DFT results

With r2SCAN, we obtain for BaMg2GaSi (space group I4mm) a bulk modulus B0 of 47 GPa.
Calculations on BaPt3 (space group R-3m) with r2SCAN yield a Bader volume averaged over Ba sites of 28.0 Å3 and a Bader volume averaged over Pt sites of 23.5 Å3.
With r2SCAN with spin–orbit coupling, we obtain for Ca2CuZn2P3 (space group P63/mmc) a valence-band spin splitting of 0.00 meV, a valence-band spin-splitting constant of 0.00 eV Å, a CB spin splitting of 0.00 meV and a conduction-band spin-splitting coefficient α of 0.00 eV Å.
With r2SCAN, we obtain for KLiZnO2 (space group C2/m) a one-dimensional r.m.s. amplitude of vibration of potassium atoms at 298 K of 0.120 Å, a one-dimensional r.m.s. amplitude of vibration of lithium atoms at 298 K of 0.102 Å, a one-dimensional r.m.s. amplitude of vibration of zinc atoms at 298 K of 0.085 Å and a one-dimensional r.m.s. amplitude of vibration of oxygen atoms at 298 K of 0.092 Å.
With r2SCAN, we obtain for MnCu8Zn6 (space group R-3) a N(EF) of 0.29 per eV per atom.
Calculations on low-temperature NaTiSi2O6 pyroxene with r2SCAN+U shifted to the HSE06 gap yield an index of refraction at 589 nm approximately perpendicular to the bc-plane of 1.72, a principal refractive index at 589 nm (axis nearly normal to the ab plane) of 1.73 and a principal refractive index at 589 nm (3° from b) of 1.76.
With r2SCAN, we obtain for LiRuAs (space group P4/nmm) an interband part of Im ε(ω) at a photon energy of 3 eV of 10 and an interband part of Im ε(ω) at a photon energy of 5 eV of 6.1.
Calculations on 15R-ZnS with r2SCAN+D3(BJ) (remark: doubtful: it includes the strain energy of another functional's geometry) yield a ΔE relative to P3m1 of 0.69 meV/atom.
Calculations on CoAl2O4 (space group Fd-3m) (at 300 K) with r2SCAN+U yield a median free path of the heat carriers of 88 nm, a median group velocity of heat-carrying phonons of 4.4 km s⁻¹ and a median τ of heat-carrying phonons of 17 ps.
With r2SCAN, we obtain for Ca2GaSbO6 (space group I4/m) (remark: doubtful) a harmonic mean of the directional hole effective masses of 1.701 m_0.
Calculations on TlCdBr2F (space group P21/m) with r2SCAN+rVV10 yield a Bader volume averaged over Tl sites of 32.0 Å3, a Bader volume averaged over Cd sites of 16.4 Å3, a Bader volume averaged over Br sites of 35.0 Å3 and a Bader volume averaged over F sites of 14.5 Å3.
With r2SCAN with HSE06 band edges, we obtain for the V_O defect in SrSeO3 (space group P21/m) (2e (0.83, 0.25, 0.89)) (remark: further charges may be stable) a 300 K emission peak width (FWHM) for capture of a CBM electron by the +1 charge state of 0.65 eV.
Calculations on KCu4S3 (space group P4/mmm) with r2SCAN (remark: doubtful) yield a phonon-limited in-plane resistivity ρab at room temperature of 55.75 μΩ-cm, a ρc (phonon-limited, 300 K) of 312.3 μΩ-cm, an e-ph coupling constant of 0.269 and an average distance an electron travels between collisions at room temperature of 4.009 nm. Measurements on KCu4S3 (P4/mmm) find a resistivity of 120 μΩ cm (single crystal, in the basal plane, 295 K, dc four-probe) and a resistivity of 244 μΩ cm (polycrystal, 298 K, conductivity, pressed pellet).
Calculations on Tm2S3 (space group Pnma) with r2SCAN yield a me* of 0.45 m_0.
Calculations on fluorite-type NiSi2 (-0.75% isotropic strain within the (110) plane) with r2SCAN yield a volume of 13 Å3/atom. In experiments on unstrained NiSi2 (Fm-3m), the volume is 13.17 Å³/atom (diffraction).
Calculations on MnV2O4 (space group Fd-3m) (on the lattice of ZnV2O4) with PBEsol yield a lowest zone-center optical phonon frequency (negative if imaginary) of -159.2 cm^-1.
Calculations on bixbyite-type Tl2O3 with r2SCAN yield a Tl 6s contribution to N(EF) in states per eV per Tl atom of 0.00, a Tl 6p contribution to N(EF) in states per eV per Tl atom of 0.00 and an O 2p contribution to N(EF) in states per eV per O atom of 0.073.
Calculations on Sc2CBi (space group P63/mmc) with r2SCAN, from the optical spectrum yield a plasma frequency ωp of the free electrons of 4.34 eV.
Calculations on CaPS3 (space group R-3) (uniaxial strain ∥ [1-100]: +4.5%) with HSE06+BSE yield a ground-state direct-exciton binding energy of 0.610 eV and a real part of the complex refractive index at 589 nm with excitonic effects of 2.371.
Calculations on O vacancy in LaTaO4 (space group Cmc21) (site 4a at 0 0.09 0.58) with HSE06 (remark: further charges may be stable; The perfect crystal gains by a distortion that a defect or a carrier set off in the larger supercell, so it is probably unstable at 0 K, and these numbers are for the undistorted form) yield a photoluminescence linewidth at room temperature for recombination of a valence-band hole with the defect in charge state +1 of 0.69 eV.
With r2SCAN, we obtain for the (010) face of La4Ga2O9 cuspidine (outermost layer 2 Ga, subsurface 2 O, half a plane of O, 2 O and 2 La) a shift of the outer Ga atoms toward the vacuum, relative to the slab midplane of -0.45 Å.
Calculations on NaRbSeO4 (space group I-4) with SevenNet-0 (machine-learned potential) yield a lowest zone-center optical phonon frequency (negative if imaginary) of 42.92 cm^-1.
Calculations on the (110) surface of Ta2ReTc (space group Fm-3m) with r2SCAN yield a WF of 4.7 eV.
With r2SCAN, we obtain for Sc2Zr2Si3GeAs4 (space group Fmm2) (remark: doubtful: the cell and its end members may not have kept one structure) an energy relative to the composition-weighted average of ScZrGe2As2 and ScZrSi2As2 in their P4mm forms of 2.967 meV/atom.